Simulation summary

Compound; Space group; System; Method; Remark; Result; experiment
V2O5; C2/m; -; r2SCAN; -; "electronic permittivity 5.04; ionic permittivity 11.0; refractive index 2.25; birefringence 0.497; reflectance below the gap 0.147; electronic polarisability 12.2 Å³ per formula unit"; V2O5 (Pmmn): electronic permittivity = 4, refractive index = 2.42
RbMn4S8; R-3m; -; r2SCAN; -; states at the Fermi level 0.27 per eV per atom; -
ScNi4Au; F-43m; -; PET-MAD-S 1.6 (machine-learned potential); -; lowest optical phonon at the zone centre (negative if imaginary) 118.7 cm⁻¹; -
Mg6GeO8; Fm-3m; Mg_Ge defect; r2SCAN with HSE06 band edges; further charges may be stable; "zero phonon line (electron capture at charge -1) 3.38 eV; relaxation energy (electron capture at charge -1) 1.22 eV; mean phonon energy (electron capture at charge -1) 67 meV; lower bound on the Huang Rhys factor (electron capture at charge -1) 18.3; classical barrier to nonradiative capture (electron capture at charge -1) 0.95 eV; emission peak if radiative (electron capture at charge -1) 2.15 eV"; -
Li2MnGeBr6; R3; -; r2SCAN+U+rVV10; -; band centre from the valence band top (filled shells, Br 4p) -2.26 eV; -
Li2Zr2Ir2SnGe; P-4m2; -; r2SCAN; -; "energy above hull 0.0 meV/atom; cohesive energy 5.32 eV/atom; density 9.97 g/cm³; formation energy with spin-orbit coupling -0.824 eV/atom"; -
Co2NbSn; Fm-3m; -; r2SCAN; -; volume 14.6 Å³/atom; volume = 14.56 Å³/atom (diffraction)
Mn4GaC2P; P-6m2; -; r2SCAN; -; "largest spin moment within a sphere 2.28 μB; best other order less best altermagnet -4.7 meV per magnetic atom"; -
KLiGeO3; Cmcm; -; r2SCAN; -; volume 12.0 Å³/atom; -
BaMoO4; P21/m; F on O's site, site 2e at 0.36 0.25 0.01; r2SCAN with HSE06 band edges; further charges may be stable; "transition level above valence band (+1/0) 4.04 eV; transition level below conduction band (+1/0) 1.56 eV; transition level above valence band (0/-1) 5.12 eV; transition level below conduction band (0/-1) 0.48 eV"; -
C8H6Br2CdN4; Cmcm; -; r2SCAN+rVV10; has imaginary modes; "most imaginary phonon frequency -38 cm-1; highest phonon frequency 3218 cm-1"; -
aluminum(111)/alumina(11−20) (corundum type); -; -; r2SCAN+rVV10; this method failed a lab check: a work of adhesion's change between two substrates; "work of separation 1.07 J/m²; work of adhesion (at most twice the metal's surface energy) 1.07 J/m²; contact angle 88 degrees"; Al on Al2O3 (α): work of adhesion = 0.9 J/m² (single crystal, liquid metal, approximate value)
Au2GeSb; R-3m; -; r2SCAN; -; states at the Fermi level 0.40 per eV per atom; -
Cd3PbS3Se; Amm2; -; LDA; doubtful: it includes the strain energy of another functional's geometry; formation energy -0.53 eV/atom; -
SrMn4O8; C2/m; at a temperature of 600 K; r2SCAN+U; -; "median speed (heat carriers along the worst direction) 2.6 km/s; median lifetime (heat carriers along the worst direction) 7.1 ps"; -
Sr3ScPt4; P4/mmm; -; mBEEF; doubtful; density of states within about 0.2 eV of the Fermi level 0.391 states/eV per atom; -
InGeO3; P-31m; -; HSE06; -; calculated band gap 2.72 eV; -
GaAl2Sb3; Cc; -; r2SCAN + spin-orbit coupling; The undoped crystal's own electrons and holes change the coefficient by 10 μV/K or more up to 10¹⁸ per cm³ at 900 K, and the second set's often at heavier doping and lower temperature too. Those values hang on the gap, and on giving electrons and holes the same relaxation time. r2SCAN usually makes a gap too narrow. HSE06 gives these bands a gap of 1.35 eV; "undoped Seebeck coefficient with scattering by density of states (600 K) 561 μV/K; undoped Seebeck coefficient with scattering by density of states (900 K) 374 μV/K"; -
T′-Nd2CuO4; -; -; r2SCAN; 4f moments left out; spin moment of Cu 0.48 μB; ordered moment = 0.46 μB (for Cu, 80 K, neutron powder diffraction)
GaP; -; O_P–N_P pair; HSE06; shallow levels aren't counted; "highest stable charge 1 e; lowest stable charge -1 e"; -
Pb9Sb8S21; C2/c; +3.38% shear, axes [100] and [010]; LDA; -; calculated smallest direct gap 1.495 eV; unstrained Pb9Sb8S21 (semseyite, C2/c): band gap = 1.5 eV
Ga2Ge2O7; P21/c; positive charge carriers (holes); HSE06 + spin-orbit coupling; -; "Seebeck coefficient at 300 K (doping 1e+18 per cm³) 780 μV/K; Seebeck coefficient at 300 K (doping 1e+19 per cm³) 582 μV/K; Seebeck coefficient at 300 K (doping 1e+20 per cm³) 384 μV/K; Seebeck coefficient at 300 K (doping 1e+21 per cm³) 189 μV/K"; -
CuPtPS2; Cmc21; at 600 K; r2SCAN; -; "frequency below which heat is carried (50%) 52 cm-1; frequency below which heat is carried (90%) 110 cm-1"; -
CaZnOS; P63mc; at 300 K; r2SCAN; -; "frequency below which heat is carried (50%) 70 cm-1; frequency below which heat is carried (90%) 210 cm-1"; -
C21H21OP; R3; -; HSE06; -; calculated band gap 5.02 eV; -
La3Ni4P4O2; I4/mmm; Co_i defect; r2SCAN; -; "binding energy of one added Co atom -2.26 eV; volume that one added Co atom takes up 17.6 Å³; change of the cell's net moment with one Co atom added 0.00 μB"; -
La4RuN; C2/m; -; r2SCAN+rVV10; -; "mean Bader charge (La) 0.90 e; mean Bader charge (Ru) -1.83 e; mean Bader charge (N) -1.79 e"; -
Fe8Co; I4/mmm; -; r2SCAN; -; "wavelength (dip in reflectance) 400 nm; reflectance (dip in reflectance) 47 %"; -
SiSn; I-4; +0.8% biaxial strain parallel to (001); evGW@r2SCAN; -; calculated band gap 0.95 eV; -
Mg2PdPt; Cmmm; -; r2SCAN; -; "plasma frequency 6.86 eV; rms Fermi velocity 11.8 ×10⁵ m/s; resistivity times mean free path 12.8 ×10⁻¹⁶ Ω m²; lowest plasma frequency 6.24 eV; highest plasma frequency 7.94 eV; resistivity times mean free path along best axis 9.29 ×10⁻¹⁶ Ω m²"; -
AgSe2Cl; P21/c; -; r2SCAN+rVV10; -; "energy above hull 24 meV/atom; cohesive energy 2.78 eV/atom; density 5.04 g/cm³"; -
monoclinic GeP; -; -; r2SCAN+rVV10; -; "mean phonon frequency (Ge) 194 cm-1; mean phonon frequency (P) 288 cm-1"; -